Within r²SCAN+rVV10, trigonal Sr3La2Pt4Zn2 (P-3m1, trigonal) is found to have a distance between the nearest platinum and zinc atoms of 2.50 angstrom, a distance between the nearest lanthanum and platinum atoms of 2.85 angstrom and a distance between the nearest strontium and platinum atoms of 3.16 angstrom. tetragonal Ta4FeCo (I422, tetragonal) was studied in r2SCAN meta-GGA, where its ΔH_f equals -0.07 eV/atom. Within r2SCAN meta-GGA, cubic Na3(SeO4)F (P-43m, cubic) is found to have an electron effective mass m* of 0.58 mₑ. Within r²SCAN+rVV10, PbSe(100) with a PtAl(100) overlayer is found to have a shortest film–substrate distance of 2.63 angstrom. Within r²SCAN+rVV10, the (010) monoclinic CdZnTeSe surface (Cc, monoclinic) (outermost layer ZnSe, subsurface CdTe, from the bulk band edges) is found to have a surface electron affinity χ of 4.34 eV. C6H4B2O4 (Pbca) was studied in r²SCAN+rVV10, where its number of electrons in occupied 2p states per C atom equals 2.6, its barycentre of the filled part of the C 2p band referenced to the valence band edge E_v equals -5.44 eV, its number of electrons in occupied 1s states per H atom equals 0.8, its barycentre of the filled part of the H 1s band referenced to the valence band edge E_v equals -5.37 eV, its number of electrons in occupied 2p states per B atom equals 1.4 and its barycentre of the filled part of the B 2p band referenced to the valence band edge E_v equals -5.29 eV. Ag (elemental silver) was studied in r²SCANh, where its orientation-averaged shear modulus G equals 28.1 GPa, its isotropic Young's modulus equals 77.1 GPa, its Poisson's ratio (polycrystalline average) equals 0.371, its second-order elastic constant C11 equals 119 GPa, its second-order elastic constant C12 equals 90.5 GPa and its second-order elastic constant C13 equals 90.5 GPa. Experimentally, Ag (Fm-3m) has a shear modulus of 27 GPa (isotropic), a Young's modulus of 82.7 GPa (isotropic), a Poisson's ratio of 0.38 (fcc), a C11 of 124 GPa (single crystal, 300 K) and a C12 of 93 GPa (cubic, single crystal, 298 K, adiabatic). orthorhombic Ta2Ru5Rh (Pbam, orthorhombic) was studied in r2SCAN meta-GGA, where its λ_dip (reflectance) equals 540 nm and its R_min at the reflectivity dip equals 52 %. A Sr-site vacancy in hexagonal SrSnSi3O9 (P-6c2, hexagonal) was studied in HSE06 hybrid DFT (remark: further charges may be stable), where its (−/2−) double acceptor level above the valence band equals 1.09 eV and its (−/2−) double acceptor level below the conduction band equals 4.64 eV. cubic Sr3LaAu4 (Im-3m, cubic) was studied in r2SCAN meta-GGA, where its Fermi-level DOS including spin-orbit effects equals 0.70 per eV per atom. tetragonal RuRhPt2 (I-4m2, tetragonal) was studied in r2SCAN meta-GGA, where its average interband dielectric loss factor ε″ over the 800–2500 nm band equals 114. orthorhombic KNb2O5 (Pnma, orthorhombic) was studied in r2SCAN meta-GGA, where its ΔH_f equals -2.73 eV/atom. orthorhombic Ta2NbP (Cmcm, orthorhombic) was studied in r2SCAN meta-GGA, where its single-crystal elastic constant C11 equals 324 GPa, its single-crystal elastic constant C12 equals 150 GPa, its single-crystal elastic constant C13 equals 167 GPa, its single-crystal elastic constant C22 equals 346 GPa, its single-crystal elastic constant C23 equals 176 GPa and its single-crystal elastic constant C33 equals 329 GPa. Within r2SCAN meta-GGA, SrInSi (P63/mmc) is found to have a g(E_F) of 0.31 per eV per atom. non-crystalline Si0.8Al0.2O0.8N0.74 was studied in r²SCAN+rVV10 (remark: a learned potential made the glass), where its harmonic specific heat at 100 K equals 0.201 J/(g K), its harmonic specific heat at 150 K equals 0.357 J/(g K), its harmonic specific heat at 200 K equals 0.497 J/(g K), its harmonic specific heat at 250 K equals 0.617 J/(g K), its harmonic specific heat at 300 K equals 0.719 J/(g K) and its harmonic specific heat at 400 K equals 0.870 J/(g K). tetragonal LaCuOTe (lanthanum copper oxytelluride) (P4/nmm, tetragonal) was studied in DFT (PBE), where its ΔH_f equals -1.89 eV/atom. Within r²SCAN+rVV10 with HSE06 band edges, BP(110)/InAs(110), fit 2 is found to have a VBO (BP − InAs) of 0.297 eV and a CBO (BP − InAs) of 1.96 eV. Within r2SCAN meta-GGA, trigonal ZnSnSe (P3m1, trigonal) (constrained to the HgSnSe lattice) (remark: without LO-TO splitting) is found to have a highest optical phonon frequency at Γ of 118 cm-1. monoclinic Y2PdAu (P2_1/m, monoclinic) was studied in r2SCAN meta-GGA, where its imaginary part of the interband dielectric function at 3 eV equals 6.7 and its imaginary part of the interband dielectric function at 5 eV equals 5.3. Within r2SCAN meta-GGA, hexagonal Ti2RhPtGa2 (P-6m2, hexagonal) ((0001) biaxial strain, ε = +1.6%) is found to have a volume of 15.1 Å^3/atom. Within r2SCAN meta-GGA, orthorhombic Ba3WO5Cl2 (Cmcm, orthorhombic) (remark: without LO-TO splitting) is found to have a highest optical phonon frequency at Γ of 927 cm-1. monoclinic PdAsTe4 (P2/m, monoclinic) was studied in r²SCAN+rVV10, where its zz component of the As electric-field-gradient tensor in its principal axis system equals 4.31 ×10²¹ V/m², its As quadrupolar asymmetry parameter η_Q equals 0.40, its absolute value of eQV_zz/h at the arsenic nucleus equals 32.4 MHz and its highest As NQR frequency equals 16.6 MHz. Within r²SCAN+D4, cubic double perovskite barium magnesium tungstate is found to have a volume of 13.2 Å^3/atom. In experiments on it, the volume is 13.35 Å³/atom (diffraction). The (001) surface of BeGeAsP (I212121) (ending in half a plane of As over BeGe, from the bulk band edges) was studied in r2SCAN meta-GGA, where its surface electron affinity χ equals 4.51 eV. P-type transport in monoclinic SnV4O12 (C2, monoclinic) was studied in r²SCAN + spin-orbit coupling (remark: The holes are so heavy that they may hop rather than move in bands, which the calculation assumes), where its thermoelectric power (TEP) at 300 K with doping of 1e+18 per cubic centimetre equals 721 μV K⁻¹, its thermoelectric power (TEP) at 300 K with doping of 1e+19 per cubic centimetre equals 523 μV K⁻¹, its thermoelectric power (TEP) at 300 K with doping of 1e+20 per cubic centimetre equals 326 μV K⁻¹ and its thermoelectric power (TEP) at 300 K with doping of 1e+21 per cubic centimetre equals 139 μV K⁻¹. Cs2PtCl6(111)/RbDyO2(0001) was studied in r²SCAN+rVV10 with HSE06 band edges (remark: 4f levels left out), where its VBO (Cs2PtCl6 − RbDyO2) equals -1.81 eV and its CBO (Cs2PtCl6 − RbDyO2) equals -3.70 eV. Within r2SCAN meta-GGA, fct iron platinum is found to have a site-resolved spin magnetic moment of Fe of 3.29 μ_B and a site-resolved spin magnetic moment of Pt of 0.40 μ_B. Experiment gives it an ordered moment of 2.8 μB (for Fe, by neutron diffraction, on a bulk sample). Within r²SCAN+D4, SiS2 (P21/c) is found to have a crystallographic density D_x of 2.15 g/cm3 and an energy relative to the most stable decomposition products of 5 meV atom⁻¹. In experiments on SiS2 (Ibam), the density is 2020 kg/m³ (298 K). Within PBEsol+DMFT at 600 K with J = 0.55 eV and a fixed double counting, paramagnetic, hexagonal Mn2GeC (P6_3/mmc, hexagonal) (j: 0.55, double counting: fixed, bands: pbesol, kelvin: 600) is found to have a paramagnetic DMFT band gap of 0.0 eV, a DMFT mass enhancement 1/Z of 2.08, a Sommerfeld coefficient γ per formula unit from DMFT of 43.8 mJ/(mol K²), a largest long-lived local moment along one axis in paramagnetic DMFT of 0.91 μ_B and a max. local √⟨m_z²⟩ (DMFT) of 2.04 μ_B. Within r²SCAN shifted to the HSE06 gap, BaSrCe2O6 (P21/m) is found to have a long-wavelength refractive index of 2.04, an optical permittivity ε_opt of 4.18, an index of refraction at 589 nm of 2.10, a Δn(λ → ∞) of 0.021, a birefringence at a wavelength of 589 nm of 0.022 and a V_d of 25. Within DFT (PBEsol), Cs2SnBrCl3I2 (Cm) is found to have a calculated energy gap of 0.91 eV. Within r2SCAN meta-GGA, tetragonal CaLaIr (I4mm, tetragonal) is found to have a ρ(300 K) of 33.7 μΩ-cm.